Calculations on copper zinc fluoride (CuZnF₆) in R-3 with r²SCAN (remark: may be too low, without LO-TO splitting) yield a largest phonon frequency in the Brillouin zone of 567 1/cm.
Calculations on Cd4BeSe5 in I-4 with r2SCAN+rVV10 yield a largest phonon frequency in the Brillouin zone of 463 1/cm, a maximum ω_LO(Γ) of 462 1/cm, an average phonon frequency ⟨ω⟩ of 160 1/cm, a first-moment Debye temperature of 307 K, a largest phonon DOS gap of 229 1/cm and a ZPVE of 29.7 meV/atom.
With r2SCAN+rVV10, we obtain for silver zinc aluminum telluride (AgZn₂AlTe₄) in I-42m a largest phonon frequency in the Brillouin zone of 330 1/cm, a maximum ω_LO(Γ) of 330 1/cm, an average phonon frequency ⟨ω⟩ of 137 1/cm, a first-moment Debye temperature of 262 K, a largest phonon DOS gap of 114 1/cm and a ZPVE of 25.4 meV/atom.
Calculations on DyCoSn2 in P-1 with r²SCAN yield a largest phonon frequency in the Brillouin zone of 261 1/cm, an average phonon frequency ⟨ω⟩ of 128 1/cm, a first-moment Debye temperature of 245 K, a largest phonon DOS gap of 29 1/cm, a ZPVE of 23.8 meV/atom and a specific heat capacity at constant volume c_V (T = 298 K) of 0.209 J/g·K.
Calculations on As₂Co₇O₁₂ in Imma with r2SCAN+U yield a largest phonon frequency in the Brillouin zone of 831 1/cm, a maximum ω_LO(Γ) of 828 1/cm, an average phonon frequency ⟨ω⟩ of 362 1/cm, a first-moment Debye temperature of 695 K, a largest phonon DOS gap of 40 1/cm and a ZPVE of 67.4 meV/atom.
Calculations on Gd2Zr2O7 in Fd-3m with r²SCAN yield a largest phonon frequency in the Brillouin zone of 779 1/cm, an average phonon frequency ⟨ω⟩ of 317 1/cm, a first-moment Debye temperature of 608 K, a largest phonon DOS gap of 59 1/cm, a ZPVE of 58.9 meV/atom and a specific heat capacity at constant volume c_V (T = 298 K) of 0.361 J/g·K. In experiments on Gd2Zr2O7 (Fd-3m), the Debye temperature is 513.3 K (from elastic constants, ultrasonic pulse-echo).
With r²SCAN, we obtain for intermetallic RbGa₃ in I-4m2 a largest phonon frequency in the Brillouin zone of 271 1/cm, a maximum ω_LO(Γ) of 270 1/cm, an average phonon frequency ⟨ω⟩ of 123 1/cm, a first-moment Debye temperature of 236 K, a largest phonon DOS gap of 23 1/cm and a ZPVE of 22.8 meV/atom.
With r2SCAN+rVV10, we obtain for delta-Sb₂Te (remark: may be too low, without LO-TO splitting) a largest phonon frequency in the Brillouin zone of 175 1/cm.